Calculated properties

formula; space group; case; theory; result; experiment
anti-Ruddlesden-Popper Ba₄Sb₂O; -; -; r²SCAN; average electron effective mass 0.26 mₑ; -
TaTi₃C₄; No. 221; -; PET-OMAD-S (machine-learned potential); formation energy from the elements -0.93 eV atom⁻¹; -
L12 NiPt₃; No. 221; biaxial ε∥ = -2.4%, (110) plane; PBE+rVV10L; "density of electronic states g(E) within roughly 0.4 eV on either side of the Fermi level 1.429 states/eV per atom; largest local spin magnetic moment μ_spin 0.821 Bohr magnetons"; -
CoSbF₆; No. 3; -; r²SCAN+U; formation energy from the elements -2.30 eV atom⁻¹; -
TlSe-type InGaTe2; I4/mcm; -; r²SCAN+rVV10; "quasi-static Q_LSPR (−ε1/ε2) at 1064 nm 0.00; R(1064 nm) 39 %; visible light transmittance of a film 10 nm thick 24 %; 1064 nm reflectivity contrast between light polarizations 1 points"; -
ThTe₂I₂; No. 12; -; HSE; computed Eg (direct) 1.28 eV; -
AlNb3O6; P63/mcm; -; GGA-PBEsol; total magnetic moment per atom 0.00 μ_B/atom; -
rock-salt strontium sulphide; No. 225; -; HSE06@PBE; computed E_gap 3.48 eV; band gap 4.1 eV (298 K)
WMo₂S₆; No. 8; atomically thin sheet, 2 layers thick; PET-OMAD-S+D3(BJ) (machine-learned potential); cleaving energy 0.92 J m-2; -
B2 ScRu; -; biaxial ε∥ = +0.5%, (001) plane; r²SCAN; cell volume per atom 16.4 Å³ per atom; unstrained ScRu (Pm-3m): volume 16.43 Å³/atom (diffraction)
In₂Se₃ (diindium triselenide); No. 5; -; HSE06 with spin-orbit coupling; "fraction of the CBM spin texture along a single axis (HSE06) 63 %; HSE06 spin splitting at the conduction band minimum 1 meV; HSE06 band gap including spin-orbit coupling 1.08 eV; VB-edge spin splitting Δv from HSE06 8 meV; CBM Rashba splitting coefficient calculated with HSE06 0.15 eV Å; overall single-axis fraction of the CBM spin texture (HSE06) 51 %"; In2Se3 (α): band gap 1.2 eV
HeFe₂F₆; No. 225; -; r²SCAN+U; "density 3.32 g/cm³; decomposition energy ΔEd (compound minus competing phases) 12 meV per atom"; -
α-silver difluoride; No. 61; -; r²SCAN+rVV10; "maximum altermagnetic spin splitting 0.15 eV; average AM spin splitting 0.037 eV; energy gain of the most stable altermagnetic configuration over the lowest non-altermagnetic one 1.8 meV per magnetic atom"; -
B2 PtAl; -; -; DFT-LDA; cell volume per atom 14.1 Å³ per atom; -
cesium silver bismuth chloride double perovskite; No. 225; -; r²SCAN; high-frequency dielectric constant 3.88; -
HfVO₄; No. 31; neutral Hf antisite on the vanadium site, calculated in a cell of 24 atoms; PBEsol+U; "total magnetization of the cell 3 Bohr magnetons; largest local spin magnetic moment μ_spin 1.053 Bohr magnetons"; -
AuPd2In; P-3m1; on the lattice of AuAg2In; GGA-PBEsol; bulk modulus B 84 GPa; -
Y₇S₈; No. 225; -; r²SCAN+rVV10; total magnetic moment per atom 0.00 μ_B/atom; -
LiInS₂ (lithium indium sulfide); No. 26; -; GGA-PBEsol; total magnetic moment per atom 0.00 μ_B/atom; -
LaPrCl6; P-6; -; r²SCAN+rVV10; "density 3.93 g/cm³; decomposition energy ΔEd (compound minus competing phases) 1 meV per atom"; -
H₂N–Si–O–Si(O)–H dimer under +1.5% strain; -; -; VASP (PBE, initial state); "O 1s CLS -0.31 eV; N 1s CLS -0.47 eV; left-atom Si 2p BE shift 0.49 eV; shift in 2p binding energy of the Si atom on the right 0.51 eV"; -
delafossite palladium cobaltate; -; -; GGA-PBE; "shear modulus 86 GPa; elastic modulus 225 GPa"; -
HfSTe; P3m1; sheet, 2 layers; PBE+D3(BJ); cleaving energy 0.45 J m-2; -
hexagonal WC; P-6m2; at 7.5 GPa; PET-OMat-S (machine-learned potential); lowest zone-center optical phonon frequency (negative if imaginary) 591.2 cm-1; -